Formula, Symmetry, Theory, Spin moment of Gd [μB], expt.
zircon VGdO4, -, BEEF-vdW, 6.86, -
gadolinium boride (GdB6), Pm-3m, vdW-DF2, 6.72, "ordered moment = 6.9 μB (for Gd, by neutron diffraction)"